VNbUO8 (No. 2) by r2SCAN+rVV10 => minimum optical vibrational frequency -22 1/cm, ω_max(Γ) with LO–TO splitting 1019 1/cm
mercuric fluoride (HgF2) (No. 123) by r²SCAN => density 9.05 g/cm3, decomposition energy (negative if stable) 56 meV per atom, cohesive energy of the solid 2.30 eV atom⁻¹ [measured: HgF2 (Fm-3m): cohesive energy 2.25 eV per atom (heats of formation)]
LaScO3 (No. 161) by HSE06 => calculated E_gap 5.94 eV [measured: LaScO3 (Pnma): band gap 6.0 eV (onset of optical conductivity)]
YGaN2 (No. 115) by PBEsol => density 5.360 g/cm3, mean nearest-neighbour distance 2.065 Å, unit-cell edge length a 3.459 Å, unit-cell edge length c 4.832 Å, avg. NN distance at the Y site (4 neighbors) 2.213 Å
Cr3Li4O8 (No. 22) by r²SCAN => maximum local magnetic moment 1.85 Bohr magnetons, spontaneous magnetization 0.53 T, absolute spin polarisation at the Fermi level 100 %, energy of the lowest non-ferromagnetic order relative to the ferromagnetic state 16 meV per magnetic atom
WTa2B2 (No. 65) by PBE => density 15.26 g/cm3, decomposition energy (negative if stable) 31 meV per atom, cohesive energy of the solid 8.08 eV atom⁻¹, DOS at the Fermi level 0.25 per eV per atom
silicon carbide (SiC) (No. 61) by r²SCAN => calculated E_gap 3.02 eV [measured: SiC (hexagonal, P63mc): band gap 3.26 eV]
Fe7As (No. 12) by r²SCAN => total magnetic moment per atom 2.30 Bohr magnetons per atom
WTaC (No. 156) by PET-OMAD-S (machine-learned potential) => lowest optical-branch frequency at the BZ center (negative for an imaginary mode) 114.7 1/cm
Ba2Zn2GaGe (Pmmn) by r²SCAN => density 5.36 g/cm3, cohesive energy of the solid 2.77 eV atom⁻¹, DOS at the Fermi level 0.548 per eV per atom
ordered AlSe0.5S0.5 (No. 156), freestanding sheet, 2 layers by MACE-MPA-0+D3(BJ) (machine-learned potential) => cleavage energy Ecl 0.25 J/m2
CrRb2Se2 (No. 72) by r2SCAN+rVV10 => density 3.92 g/cm3, decomposition energy (negative if stable) 46 meV per atom, cohesive energy of the solid 3.22 eV atom⁻¹
lithium metasilicate (Li2SiO3) (No. 9) by r²SCAN => volume per atom 9.8 Å3/atom [measured: Li2SiO3 (Cmc21): volume 9.83 Å³/atom (298 K, diffraction)]
CoCuAl2 (Fm-3m) by PBEsol => lowest optical-branch frequency at the BZ center (negative for an imaginary mode) 158.7 1/cm, total EPC strength λ 0.341, electron mean free path at room temperature 10.65 nm
MgLi2Si (No. 166) by r²SCAN => density 1.64 g/cm3, decomposition energy (negative if stable) 130 meV per atom, cohesive energy of the solid 2.53 eV atom⁻¹, DOS at the Fermi level 0.20 per eV per atom
Ti2Tm2O5Te2 (No. 139) by r2SCAN+rVV10 => elastic shear modulus 35 GPa, modulus of elasticity in tension 88 GPa
MnLi2OF3 (No. 12) by r2SCAN+U => E_f -2.80 eV atom⁻¹
LuSI (No. 59) by rev-vdW-DF2 => E_f -1.79 eV atom⁻¹
TaGe (No. 216) by r²SCAN => volume per atom 24.6 Å3/atom
SrGeN2 (No. 19) by r²SCAN => E_f -0.71 eV atom⁻¹
β-H2CdO2, -2.4% biaxial strain in the (0001) plane, other dimensions held by GW (G0W0 from PBE) => calculated E_gap 3.46 eV [measured: H2CdO2 (P-3m1): band gap 4.45 eV (nanostructure, 40 nm, optical absorption)]
(100)-oriented PdPtGeSi surface (No. 31), 7.2 Å film by LDA (remark: doubtful: it includes the strain energy of another functional's geometry) => surface formation energy 1.56 J/m2
Bi2Mg2Ca (No. 164) by r²SCAN => volume per atom 30.1 Å3/atom [measured: volume 29.57 Å³/atom (173 K, diffraction)]
HoCrO4 (I41/a) by r²SCAN (remark: 4f moments left out; the magnetic order is undecided) => maximum local magnetic moment 0.78 Bohr magnetons, spontaneous magnetization 0.17 T, energy of the lowest non-ferromagnetic order relative to the ferromagnetic state 1 meV per magnetic atom
HfGeTe (No. 129) by r2SCAN+rVV10 => density 9.90 g/cm3, decomposition energy (negative if stable) 18 meV per atom, cohesive energy of the solid 5.19 eV atom⁻¹, DOS at the Fermi level 0.12 per eV per atom [measured: density 9.88 g/cm³ (tetragonal, X-ray density)]
magnesium thiogallate (MgGa2S4) (No. 82) by an optimally tuned hybrid (PBE-based, with a spin-orbit correction) => calculated difference between the minimum direct gap and the fundamental gap with the optimally tuned hybrid functional 0.00 eV
LiV3O4 (I4/mmm) by r²SCAN => density 5.10 g/cm3, cohesive energy of the solid 5.80 eV atom⁻¹
layered alpha-lithium aluminum oxide, at 4.5 GPa by PBEsol => unit-cell edge length a 2.784 Å, unit-cell edge length c 13.99 Å, density 3.496 g/cm3, mean nearest-neighbour distance 1.947 Å, d_min(O–first shell) 1.905 Å, longest O bond length in the first coordination shell 2.073 Å [measured: LiAlO2 (α, NaHF2 type, R-3m) at ambient pressure: a = 2.801, c = 14.214 Å; LiAlO2 (α, R-3m) at ambient pressure: density 3.41 g/cm³]
α-scandium, at 1.5 GPa by PBEsol => intrinsic resistivity at 300 K 40.5 μΩ cm [measured: Sc (α, P63/mmc) at ambient pressure: resistivity 56.2 μΩ cm (298 K)]
CoAlB2O6 (No. 148) by r²SCAN => elastic shear modulus 156 GPa, modulus of elasticity in tension 382 GPa
Ti2MoBi (I4/mmm) by r²SCAN => density 7.83 g/cm3, decomposition energy (negative if stable) 149 meV per atom, cohesive energy of the solid 4.38 eV atom⁻¹, DOS at the Fermi level 0.76 per eV per atom
Li3AuO3 (C2/m) by HSE06 => calculated E_gap 3.77 eV